First-principles data

Task: estimate the r²SCAN result for Ti4MnFe (P4/mmm, No. 123).
Answer: elastic constant C11 270 GPa, elastic constant C12 56.1 GPa, elastic constant C13 76.2 GPa, elastic constant C33 207 GPa, elastic constant C44 58.4 GPa and elastic constant C66 50.8 GPa

Task: estimate the HISS result for Ir2AgZn3 (Cmmm, No. 65) (remark: without LO-TO splitting).
Answer: highest optical phonon frequency at Γ 233 cm-1

Task: estimate the r²SCAN result for LiNH2SO3 (Pca21, No. 29).
Answer: electron band mass 0.59 m_e

Q: What does HSE06 + spin-orbit coupling give for positive charge carriers (holes) in NO3Br (P212121, No. 19)?
A: The peak thermoelectric power factor per relaxation time at 300 K is 5.8 ×10¹⁰ W/(m K² s), the peak thermoelectric power factor per relaxation time at 600 K is 17 ×10¹⁰ W/(m K² s) and the peak thermoelectric power factor per relaxation time at 900 K is 24 ×10¹⁰ W/(m K² s).

Q: What does PBEsol + spin-orbit coupling give for ThSi (Pnma)?
A: The electrical resistivity along the a axis at 300 K is 99 micro-ohm cm, the b-axis resistivity at 300 K is 72 micro-ohm cm and the ρ_c(300 K) is 62 micro-ohm cm.

Task: estimate the r²SCAN result for NiCuAu (Cmcm, No. 63).
Answer: CIE 1976 lightness 83, a* coordinate in CIELAB color space -1, b* (CIELAB color) 3 and C*_ab 3

Task: estimate the SCAN+rVV10 result for TlAuI2 (C2/m, No. 12) ([001] axis strained uniaxially by -0.5%).
Answer: calculated bandgap energy 1.56 eV

Task: estimate the r2SCAN+rVV10 result for monoclinic Ga2Se3.
Answer: elastic shear modulus 25 GPa and Young's modulus of elasticity 61 GPa
Experiment gives Ga2Se3 (F-43m) a Young's modulus of 60.5 GPa (Berkovich nanoindentation).

Task: estimate the r2SCAN+rVV10 result for hexagonal MoS2(0001) with a SiSe2(100) overlayer.
Answer: ideal work of separation 0.152 J m-2, shortest nearest-neighbour distance across the interface 3.36 Å and interfacial dipole energy -0.128 eV

Task: estimate the r2SCAN with HSE06 band edges result for AuSb on amorphous ZrO2 (remark: a learned potential made the glass; doubtful).
Answer: p-type Schottky barrier 3.226 eV

Task: estimate the r²SCAN result for BaSrRh2N2 (P-4m2, No. 115).
Answer: worst-axis ρ_0λ 128 ×10⁻¹⁶ Ω m²

Task: estimate the r²SCAN result for KMnTc2O8 (P-3m1, No. 164).
Answer: potassium 3p occupation number per atom 6.0, K 3p-band center vs. E_F (occupied states) -14.13 eV, manganese 3d occupation number per atom 5.1, Mn 3d-band center vs. E_F (occupied states) -2.85 eV, technetium 4d occupation number per atom 4.3 and Tc 4d-band center vs. E_F (occupied states) -7.30 eV

Q: What does r²SCAN give for Sc2PdAg (Fm-3m)?
A: The electron-phonon resistivity at 300 K is 18.4 micro-ohm cm.

Q: What does r²SCAN give for Mo2Pt9Zn (P4/mmm)?
A: The electronic density of states at the Fermi level N(E_F) is 0.73 per eV per atom.

Q: What does r2SCAN+rVV10 with HSE06 band edges give for a Bi monovacancy in LaBi3Te6 (P21/m, No. 11) (Wyck. 2e, frac. coords 0.6 0.25 0.15, defect's lowest-energy growth limit)?
A: The defect formation energy ΔH_D,q (q = +1, E_F = E_V) is 1.40 eV, the defect formation energy ΔH_D,q (q = -1, E_F = E_V) is 1.74 eV, the defect formation energy ΔH_D,q (q = -2, E_F = E_V) is 2.40 eV and the defect formation energy ΔH_D,q (q = -3, E_F = E_V) is 2.56 eV.

Task: estimate the r2SCAN+rVV10 result for Pt3Sn(111) on BaO(001) (rock salt structure) (remark: this method failed a lab check: a work of adhesion's change between two substrates).
Answer: ideal work of separation 1.01 J m-2, work of adhesion (limited to the metal's work of cohesion) 1.01 J m-2 and Young's contact angle 114 deg